Compound, Space group, Case, Theory, Remark, Result, lab value
BrF₂, "C2, No. 5", -, r2SCAN+rVV10, -, density 3.40 g/cm³; energy above competing phases 60 meV/atom; cohesive energy 1.88 eV/atom, -
GeSe (germanium selenide), "P3̄m1, No. 164", -, r2SCAN+D4, -, density 4.29 g/cm³; energy above competing phases 89 meV/atom, GeSe (Pnma): density = 5.6 g/cm³
barium silver sulfide BaAg₂S₂, "P3̄m1, No. 164", -, optB86b-vdW, -, volume 24 Å³ per atom, volume = 23.97 Å³/atom (diffraction)
Cu2In2S3Se, C2, -1.5% biaxial strain in the (001) plane, SevenNet-l3i5 (machine-learned potential), -, "energy relative to the unstrained cell 2.482 meV/atom; mean in-plane stress, positive in tension -1.176 GPa", -
diamond-cubic germanium, "Fd3̄m, No. 227", -, Tersoff (force field), -, volume 23 Å³ per atom, volume = 22.63 Å³/atom (diffraction)
barium titanium technetium oxide Ba₃Ti₂Tc₂O₁₁, "Pm, No. 6", -, r2SCAN+U, -, largest atomic moment 1.13 μB; magnetisation 0.00 T; lead of parallel spins over the best other order -249 meV per magnetic atom, -
WSSe, "R3m, No. 160", "sheet, layer count 1", PBE+D3(BJ), -, cleavage energy 0.6 J/m², -
SnSb, Fm-3m, on the lattice of SnAs, PBE+rVV10L, -, "mean Fermi velocity 15.53 10⁵ m/s; Drude plasma energy (mean over directions) 9.614 eV; resistivity times mean free path, ρλ (mean over directions) 8.587 10⁻¹⁶ Ω m²", -
sodium silver fluoride Na₂Ag₂F₉, "Cm, No. 8", -, r²SCAN, the magnetic order is undecided, largest atomic moment 0.50 μB; magnetisation 0.07 T; lead of parallel spins over the best other order 0.0 meV per magnetic atom, -
zinc-blende ZnS, F-43m, -, r²SCAN, -, hole mass in the heaviest direction 0.775 mₑ; holes' distance to the next band at their edge 0.00 eV, "hole mass = 0.59 m_e (zincblende, 300 K)"
potassium chromium telluride K₂CrTe₂, "C2/m, No. 12", -, r2SCAN+rVV10, -, net magnetic moment 0.8 μB per atom, -
germanium containing 10^20.06 gallium atoms per cm³ and grown at 900 °C, -, -, VASP (PBEsol), an upper limit, log10 of the compensating charge per cm³ 12, -
Nb, Im-3m, at 3 GPa, PBEsol, -, density of states within about 0.2 eV of the Fermi level 1.467 states/eV per atom; mean Fermi velocity 5.787 10⁵ m/s, -
ordered Sr₀.₅Ca₀.₅Pd₂P₂, "Cmmm, No. 65", -, PET-OMAD-S (machine-learned potential), -, bulk modulus 116 GPa, -
calcium hafnium tantalum nitride Ca₅Hf₂Ta₂N₈, "P3̄m1, No. 164", -, "r2SCAN+rVV10, from the optical spectrum", -, plasma energy of the free electrons 3.54 eV, -
ScAlO3, P63/mmc, -, r2SCAN+U, -, density 3.85 g/cm³, "ScAlO3 (perovskite, Pnma): density = 4.28 g/cm³"
WC-type molybdenum phosphide, -, -1.5% strain applied along the [112̄0] axis, r²SCAN, without LO-TO splitting, highest zone-center phonon frequency 413 cm⁻¹, "unstrained MoP (P-6m2): highest zone-centre phonon = 409 cm⁻¹ (single crystal, Raman at room temperature)"
ordered Ge₀.₅Si₀.₅O₂, "P4̄2₁m, No. 113", -, HSE06, -, computed smallest direct gap 4.623 eV, -
bismuth tantalum selenide BiTaSe₂, "P6̄m2, No. 187", -, "r2SCAN+rVV10, for the best-conducting or the mean polarisation", -, energy of the lowest plasmon for the best-conducting or the mean polarisation 19.60 eV, -
CaF2, Pnma, temperature: 300, r2SCAN+rVV10, -, share of the heat-carrying phonons' scattering that is by four-phonon collisions at 300 K by the Boltzmann equation in r2SCAN 15 %; free path beyond which half of the heat is carried at 300 K by the Boltzmann equation in r2SCAN 4.4 nm, -
Li₂Pd₂Al intermetallic, "R3̄m, No. 166", -, "r2SCAN, from the optical spectrum", -, plasma energy of the free electrons 6.57 eV, -
scandium gold germanide ScAuGe, "P6₃mc, No. 186", -, PBEsol, -, "Drude plasma energy (mean over directions) 1.522 eV; Drude plasma energy (in the basal plane) 1.678 eV; Drude plasma energy (along c) 1.146 eV; resistivity times mean free path, ρλ (mean over directions) 73.41 10⁻¹⁶ Ω m²; resistivity times mean free path, ρλ (in the basal plane) 73.74 10⁻¹⁶ Ω m²; resistivity times mean free path, ρλ (along c) 72.78 10⁻¹⁶ Ω m²", -
magnesium gallium chloride MgGaCl₃, "R3̄, No. 148", -, HSE06, -, computed band gap 4.4 eV, -
CsTaO₄H₂, "Ama2, No. 40", -, r²SCAN, -, net magnetic moment 0.0 μB per atom, -